First-principles data

1. CaMg2GaN3 (P63mc): r²SCAN calculated bandgap 1.4 eV
2. Ti5BiSb4 (P-3m1): r²SCAN calculated bandgap 0.0 eV
3. AcSI (R-3m): HSE06 with spin-orbit coupling calculated bandgap 3.9 eV
4. Mn2SbN3 (Cmc2_1): r2SCAN+rVV10 calculated bandgap 0.2 eV
5. Bi2CdTe3 (P-3m1): r²SCAN calculated bandgap 0.0 eV
6. Ag2ReO4 (I-42m): TASK calculated bandgap 3.0 eV
7. POBr9 (P2_1/m): HSE calculated bandgap 2.8 eV
8. rocksalt silver chloride (Fm-3m), -2% biaxial strain in the (111) plane: HSE06@PBE calculated bandgap 2.3 eV [measured: unstrained AgCl (Fm-3m): band gap 3.25 eV]
9. ordered AlSb0.5P0.5 (P3m1): GGA-PBE calculated bandgap 0.2 eV
10. T2-MgAl2C2, +2% uniaxial strain along [11-20]: HSE03 calculated bandgap 2.2 eV
11. Mn2Co4AlSi (P4/mmm): r²SCAN calculated bandgap 0.0 eV
12. ordered Na0.2Li0.8F (I4/m): HSE calculated bandgap 10.4 eV
13. In2GaN3 (I4/mmm): rev-vdW-DF2 calculated bandgap 0.0 eV
14. NaPd2H2 (P-3m1): GGA-PBEsol calculated bandgap 0.0 eV
15. Cs3ScF6 (R-3c): HSE calculated bandgap 8.2 eV
16. PoO2 (Fm-3m): r2SCANh calculated bandgap 2.6 eV
17. Sn3PtSe8 (C2/m): HSE (remark: doubtful: the step to a band edge, which was taken from another method's bands, may not hold here) calculated bandgap 0.6 eV
18. Ni2Pd3Au2O8 (P-1): r2SCAN+U calculated bandgap 1.0 eV
19. VSiP (P4/nmm): r²SCAN calculated bandgap 0.0 eV
20. TaW2PtSe8 (P-6m2): rSCAN calculated bandgap 0.0 eV
21. LiScTiO4 (Imma): HSE calculated bandgap 4.2 eV
22. ordered Sc0.5Al0.5N (P3m1), on the lattice of ScGaN2: HSE calculated bandgap 4.4 eV
23. arsenic sulfoiodide (Pnma), +1% biaxial strain in the (001) plane: GLLB-SC calculated bandgap 2.3 eV
24. LiGa (Fd-3m): PW91 calculated bandgap 0.0 eV